First-principles data

formula & symmetry & observed & functional & remark & result \\
\hline
CsRb₅Br₆ & C2/m, monoclinic & - & HSE06 & - & theoretical lowest direct bandgap 5.52 eV; theoretical band-gap energy (incl. SOC) 5.35 eV; theoretical lowest direct bandgap including spin-orbit interaction 5.35 eV \\
MgGeN2 & I-42d & MgGeN2 (Pna21): band gap = 4.28 eV (film, optical transmittance) & HSE06 & - & theoretical lowest direct bandgap 3.93 eV \\
CH3NH3AsO2·H2O & P21 & - & r2SCAN+rVV10 & - & theoretical lowest direct bandgap 4.42 eV \\
C₁₃H₁₉BO₃ & P1̄, triclinic & - & HSE06 & - & theoretical lowest direct bandgap 5.05 eV; theoretical band-gap energy (incl. SOC) 5.01 eV \\
Tl₂TiS₄ & Pbca, orthorhombic & - & HSE06 & - & theoretical lowest direct bandgap 2.05 eV; theoretical band-gap energy (incl. SOC) 1.98 eV; theoretical lowest direct bandgap including spin-orbit interaction 2.01 eV \\
Ba₂TmCu₃O₆ & P4/mmm, tetragonal & - & HSE06 & 4f levels left out & theoretical lowest direct bandgap 3.10 eV \\
Zn5Sn3P6Te2 & I-43m & - & HSE06 & - & theoretical lowest direct bandgap 1.35 eV \\
Pb₂GeI₆ & R3̄m, rhombohedral & - & r2SCAN+rVV10 & - & theoretical lowest direct bandgap 2.02 eV; theoretical band-gap energy (incl. SOC) 1.78 eV \\
SrGa₂Br₆ & R3, rhombohedral & - & HSE06 & - & theoretical lowest direct bandgap 4.22 eV; theoretical band-gap energy (incl. SOC) 4.16 eV \\
Ti₆O₁₁ & P1̄, triclinic & - & HSE06 & - & theoretical lowest direct bandgap 0.95 eV \\
C9H10N4O3 & P-1 & - & r2SCAN+rVV10 & - & theoretical lowest direct bandgap 3.64 eV \\
TlAuPSe₂S & C2/m, monoclinic & - & HSE06 & - & theoretical lowest direct bandgap 1.99 eV; theoretical band-gap energy (incl. SOC) 1.74 eV; theoretical lowest direct bandgap including spin-orbit interaction 1.94 eV \\